Ba2MgP2 (space group Ibam), holes in the valence band | HSE06 + SOC | Seebeck coefficient at 900 K (doping 1e+18 per cm³) 681 μV/K | Seebeck coefficient at 900 K (doping 1e+19 per cm³) 486 μV/K | Seebeck coefficient at 900 K (doping 1e+20 per cm³) 297 μV/K | Seebeck coefficient at 900 K (doping 1e+21 per cm³) 138 μV/K
B20 PtAl (space group P213) | hybrid DFT (HSE06) | formation energy -1.22 eV per atom [expt.: formation enthalpy -199.9 kJ/mol (quoted from the de Boer and Pretorius compilations)]
RbSn2Cl5 (space group I4/mcm) | r2SCAN+rVV10 | nearest neighbours (Sn–Cl) 2.59 Å | nearest neighbours (Rb–Cl) 3.40 Å
Hf3Zr2Pt3 (space group P6_3/mcm) | DFT (r2SCAN) | electrons per atom (filled shells, Hf 5d) 2.9 | band centre from the Fermi level (filled shells, Hf 5d) -2.35 eV | electrons per atom (filled shells, Zr 4d) 3.2 | band centre from the Fermi level (filled shells, Zr 4d) -2.23 eV | electrons per atom (filled shells, Pt 5d) 8.8 | band centre from the Fermi level (filled shells, Pt 5d) -4.18 eV
Se2F (space group P1) | r2SCAN+rVV10 | bulk over shear modulus 1.89 | longitudinal sound speed 2.67 km/s | transverse sound speed 1.49 km/s | mean sound speed 1.66 km/s | Debye temperature 176 K | minimum lattice thermal conductivity 0.40 W/(m K)
Ba4LaBi3O12 (space group Im-3m) | DFT (r2SCAN) | field gradient Vzz (Ba) 2.28 ×10²¹ V/m² | field gradient's asymmetry (Ba) 0.00 | quadrupole coupling size (Ba) 13.0 MHz | highest NQR line (Ba) 6.51 MHz | field gradient Vzz (La) 0.00 ×10²¹ V/m² | field gradient Vzz (Bi) -30.6 ×10²¹ V/m²
Rb4Mg3H10 (space group Cmce), copper interstitial | r2SCAN with HSE06 band edges (remark: further charges may be stable) | unpaired electrons (charge +3) 0.00 | unpaired electrons (charge +1) 0.00 | unpaired electrons (charge 0) 1 | unpaired electrons (charge -1) 0.00
enargite-type Cu3PSe4, at 300 K | DFT (r2SCAN) | median free path (heat carriers) 110 nm | median speed (heat carriers) 2.2 km/s | median lifetime (heat carriers) 42 ps
Ba2Pt3AuSn4 (space group P-4m2) | DFT (r2SCAN) | states at the Fermi level 0.49 per eV per atom
Gd3Mg3HgGa2 (space group P-62m) | DFT (r2SCAN) | states at the Fermi level per eV per atom of its element (Gd 5d) 0.57 | states at the Fermi level per eV per atom of its element (Gd 4f) 0.027 | states at the Fermi level per eV per atom of its element (Hg 5d) 0.008 | states at the Fermi level per eV per atom of its element (Ga 4s) 0.007 | states at the Fermi level per eV per atom of its element (Ga 4p) 0.38
CsS2 (space group I-42d) | r2SCAN+rVV10 | energy above hull 37 meV/atom | cohesive energy 3.15 eV/atom | density 3.11 g/cm³
BaSiO3 (space group R-3m), O vacancy, site 18h at 0.14 0.86 0.56, in the growth that favours it most | r2SCAN with HSE06 band edges (remark: further charges may be stable) | formation energy with Fermi level in mid gap -0.40 eV
Y3IrSi3 (space group C2/m) | DFT (r2SCAN) | interband ε2 (3 eV) 14 | interband ε2 (5 eV) 9.1
AgCd2AlS4 (space group I-42m) | DFT (r2SCAN) | quadrupole coupling size (Al) 0.168 MHz | highest NQR line (Al) 0.050 MHz | field gradient Vzz (S) -3.31 ×10²¹ V/m² | field gradient's asymmetry (S) 0.60 | quadrupole coupling size (S) 5.56 MHz | highest NQR line (S) 2.94 MHz
BaRh2Ge2 (space group I4/mmm), conduction electrons | HSE06 + SOC | Seebeck coefficient at 300 K (doping 1e+18 per cm³) 1 μV/K | Seebeck coefficient at 300 K (doping 1e+19 per cm³) 1 μV/K | Seebeck coefficient at 300 K (doping 1e+20 per cm³) 1 μV/K | Seebeck coefficient at 300 K (doping 1e+21 per cm³) 0 μV/K
Rb2LiBiCl6 (space group Fm-3m) | r2SCAN + SOC | valence spin splitting 0.00 meV | valence spin splitting coefficient α 0.00 eV Å | conduction spin splitting 0.00 meV | conduction spin splitting coefficient α 0.00 eV Å
La3B3N (space group C2/m) | DFT (r2SCAN) | density 5.59 g/cm³ | energy above competing phases 180 meV/atom | cohesive energy 5.62 eV/atom | states at Fermi level 0.32 per eV per atom
CsCoF4 (space group P-1) | r2SCAN+U | electrons per atom (filled shells, Cs 5p) 6.0 | band centre from the valence band top (filled shells, Cs 5p) -4.75 eV | electrons per atom (filled shells, Co 3d) 6.6 | band centre from the valence band top (filled shells, Co 3d) -4.31 eV | electrons per atom (filled shells, F 2p) 5.7 | band centre from the valence band top (filled shells, F 2p) -2.14 eV
In4PSb3 (space group P3m1) | DFT (PBEsol) | volume 32.2 Å³ per atom
LaH2I (space group P-3m1) | DFT (LDA) | lowest optical phonon at the zone centre (negative if imaginary) 34.62 cm⁻¹ | mean electronic relative permittivity 6.130 | long-wavelength refractive index (mean over directions) 2.476 | birefringence (extraordinary less ordinary index) -0.197
Fe2Mn3Pd4 (space group C2/m) | DFT (PBEsol) (remark: not the ground state) | volume 13.7 Å³ per atom
SiSeS (space group P2_1/c) | DFT (r2SCAN) | volume 26.8 Å³ per atom
Tb6Ni2Ga (space group Immm) | DFT (r2SCAN) | interband ε2 (0.5 eV) 63 | interband ε2 (0.75 eV) 51 | interband ε2 (1 eV) 39 | interband ε2 (1.25 eV) 33 | interband ε2 (1.5 eV) 26 | interband ε2 (2 eV) 19
MgMn2F6 (space group R-3), (0001) facet, 20.3 Å film | DFT (r2SCAN) | largest spin moment on one atom 4.418 μB